Computed values

ZnCuP2O7 (space group P-1) / r2SCAN+U / Cu 3d electron count per atom (filled states) 9.2 / DOS-weighted average of E − E_VBM over occupied Cu 3d states -3.12 eV / Zn 3d electron count per atom (filled states) 10 / DOS-weighted average of E − E_VBM over occupied Zn 3d states -3.72 eV / P 3p electron count per atom (filled states) 1.1 / DOS-weighted average of E − E_VBM over occupied P 3p states -5.61 eV
MgO, Pt in an interstitial position / DD-RSH-CAM (remark: further charges may be stable) / (+2/+4) CTL above the VBM 1.85 eV / (+2/+4) CTL below the CBM 6.72 eV / (+1/+2) CTL above the VBM 3.90 eV / (+1/+2) CTL below the CBM 4.67 eV / (0/+1) CTL above the VBM 4.09 eV / (0/+1) CTL below the CBM 4.47 eV
PdRaCl6 (space group R-3m) / optB86b-vdW / hole effective mass (harmonic mean over directions) 1.500 m_0
rock-salt YSb / HSE06+SOC / σ/τ at zero doping and T = 300 K 98 ×10¹⁸ per Ω m s / σ/τ at zero doping and T = 600 K 99 ×10¹⁸ per Ω m s / σ/τ at zero doping and T = 900 K 100 ×10¹⁸ per Ω m s
Lu3CuGeS7 (space group P63), at 7.5 GPa / HSE06 / volume change -9.139 %
Zr8C5N3 (space group R-3m), P substituting for C (site 1 of 3), 20% P / r²SCAN / lattice parameter along the a axis 6.708 Å / cell length c 16.49 Å / avg. dopant–NN distance (6 neighbors) 2.474 Å / lattice volume change on a per-atom basis 5.360 %
SrO (space group P6_3/mmc) / r²SCAN / EFG tensor eigenvalue V_zz for Sr -6.53 ×10²¹ V/m² / quadrupole asymmetry parameter for strontium 0.00 / magnitude of the Sr quadrupole coupling constant 48.2 MHz / maximum strontium nuclear quadrupole resonance (NQR) frequency 8.03 MHz / EFG tensor eigenvalue V_zz for O -1.13 ×10²¹ V/m² / quadrupole asymmetry parameter for oxygen 0.00
SnCdAg2Se3S (space group Cm), Sr substituting for Ag, in the growth that favours it most / r2SCAN+rVV10 with HSE06 band edges / energy of formation for net charge +1 with the electron chemical potential at the VBM 0.83 eV / energy of formation for net charge 0 with the electron chemical potential at the VBM 1.64 eV / energy of formation for net charge -1 with the electron chemical potential at the VBM 3.20 eV
Eu3LiO4 (space group Pnma) / r²SCAN / V/N 14.2 Å³ per atom; vs measured: volume = 14.51 Å³/atom (diffraction)
Hg4Sr2Ba (space group Immm) / HISS / calculated bandgap 0.00 eV
K6Be4O(CO3)6 (space group R-3) / r²SCAN / mean Bader charge on potassium atoms 0.89 e / mean Bader charge on beryllium atoms 1.76 e / mean Bader charge on carbon atoms 2.36 e / mean Bader charge on oxygen atoms -1.40 e
C24H14 (space group P21/c) / HSE06 / calculated smallest direct gap 1.37 eV / calculated fundamental gap including spin–orbit effects 1.29 eV
CdZnO2 (space group P-4m2) / r2SCAN+SOC (remark: The undoped crystal's own electrons and holes change the coefficient by 10 μV/K or more up to 10¹⁹ per cm³ at 600 K and up to 10²⁰ at 900 K, and the second set's often at heavier doping and lower temperature too. Those values, of which some even have their sign reversed, hang on the gap, and on giving electrons and holes the same relaxation time. r2SCAN usually makes a gap too narrow. HSE06 gives these bands a gap of 1.44 eV) / intrinsic Seebeck coefficient at 300 K -497 uV/K / intrinsic Seebeck coefficient at 600 K -237 uV/K / intrinsic Seebeck coefficient at 900 K -158 uV/K
CoSi2(111) [Fm-3m]/Pt2Si(112) [I4/mmm] interface / r2SCAN+rVV10 / work of separation 2.88 J/m^2 / shortest interatomic distance across the interface 2.30 Å / contact potential -0.156 eV
SnCu3O4 (space group I-42m) / r2SCAN+U / C_abs/V of a small sphere in water (400–700 nm) 13 μm²/μm³ / C_abs/V of a small sphere in water (700–1350 nm) 15 μm²/μm³
L12 Pt3Ag (space group Pm-3m), +1% uniaxial strain along [110] / optB88-vdW / Fermi-surface average of v_F 3.992 10⁵ m/s / energy relative to the unstrained structure 0.808 meV per atom / uniaxial stress σ (positive in tension) 1.478 GPa